Calculated properties

ScRhNi2 in P4/mmm was studied in DFT-LDA (remark: doubtful), where its lowest optical phonon at the zone centre (negative if imaginary) equals 162.9 cm⁻¹.

copper aluminum telluride in I-42d, tetragonal was studied in rev-vdW-DF2, where its energy of formation equals -0.32 eV per atom.

Within r²SCAN+rVV10, Ba2Ca2Sb2F in I4/mmm, tetragonal is found to have a volume of 30.6 Å³ per atom.

BaIr2Si2 in P21/c was studied in r2SCAN meta-GGA, where its volume equals 20.6 Å³ per atom.

Within PET-MAD-S 1.6 (machine-learned potential), the palladium zirconium fluoride PdZrF6 in R-3, rhombohedral (at 1.5 GPa) is found to have a volume of 13.9 Å³ per atom.

Within LAK, cadmium orthosilicate in Fddd, orthorhombic is found to have an isotropic shear modulus of 44.5 GPa, an isotropic Young's modulus of 119 GPa, an isotropic Poisson's ratio of 0.344, an elastic constant C11 of 194 GPa, an elastic constant C12 of 70.3 GPa and an elastic constant C13 of 133 GPa.

CuPtWO6 in Pc was studied in r²SCAN+U, where its electrons per atom (filled shells, Cu 3d) equals 9.2, its band centre from the valence band top (filled shells, Cu 3d) equals -3.77 eV, its electrons per atom (filled shells, Pt 5d) equals 7.5, its band centre from the valence band top (filled shells, Pt 5d) equals -3.92 eV, its electrons per atom (filled shells, W 5d) equals 3.0 and its band centre from the valence band top (filled shells, W 5d) equals -5.10 eV.

In experiments on MnF2 (P42/mnm), the volume is 13.11 Å³/atom (diffraction). rutile MnF2 in P42/mnm was studied in r²SCAN+U, where its volume equals 13.2 Å³ per atom.